LiMo3P3O16 (P-1, 46 atoms per cell, diffraction) | experimental | conventional cell volume 588.7 Å³
Nb3As (P42/n, 32 atoms per cell, diffraction) | experimental | conventional cell volume 550.9 Å³
NaPb3 (Pm-3m, 4 atoms per cell) | experimental | conventional cell volume 116.8 Å³
C6H8O4S (P42, Z = 4, 296 K, diffraction) | experimental | conventional cell volume 714.6 Å³
ErHg (CsCl type, Pm-3m, Z = 1, 298 K) | experimental | conventional cell volume 48.43 Å³
Na2OsO4 (hexagonal, P-62m, Z = 3, powder, 300 K, synchrotron XRD) | experimental | conventional cell volume 252.6 Å³
Mn (α (bcc), I-43m, 58 atoms per cell) | experimental | conventional cell volume 708 Å³
PtO2 (P-3m1, 3 atoms per cell, powder) | experimental | conventional cell volume 34.62 Å³
In2Se3 (alpha, rhombohedral layered, R3m, hexagonal axes, 15 atoms per cell, 300 K, crystallography) | experimental | conventional cell volume 408.7 Å³
YbVO4 (I41/amd, Z = 4, diffraction) | experimental | conventional cell volume 308.8 Å³
V3Si (Pm-3n, 8 atoms per cell, X-ray diffraction) | experimental | conventional cell volume 105.4 Å³
C2H4O3N6 (P21/c, 60 atoms per cell, 293 K, diffraction) | experimental | conventional cell volume 604 Å³
HgI2 (red, HgI2 type (C13), P42/nmc, 6 atoms per cell) | experimental | conventional cell volume 235 Å³
Hg2Os2O7 (cubic pyrochlore, Fd-3m, 88 atoms per cell, 300 K, powder XRD) | experimental | conventional cell volume 1077 Å³
CdH8C6S2N6 (Pbcn, 92 atoms per cell, 293 K, diffraction) | experimental | conventional cell volume 1095 Å³
SO3 (Pna21, 48 atoms per cell, diffraction) | experimental | conventional cell volume 688.3 Å³
Pr (α, hP4, P63/mmc, 4 atoms per cell, 298 K) | experimental | conventional cell volume 138.2 Å³
Y5Fe2Te2 (Cmcm, 36 atoms per cell, diffraction) | experimental | conventional cell volume 907.1 Å³
Al2SiO5 (P-1, Z = 4, diffraction) | experimental | conventional cell volume 293.3 Å³
Al (Fm-3m, 4 atoms per cell, 0 K) | experimental | conventional cell volume 65.45 Å³
BaH2N2O5 (P65, Z = 6, diffraction) | experimental | conventional cell volume 775.5 Å³
PtAl2 (cubic, Fm-3m, Z = 4) | experimental | conventional cell volume 207.7 Å³
CaH12C4O10 (P-1, 54 atoms per cell, 298 K, diffraction) | experimental | conventional cell volume 486 Å³
H2C2NO (P-1, 24 atoms per cell, 300 K, diffraction) | experimental | conventional cell volume 229.7 Å³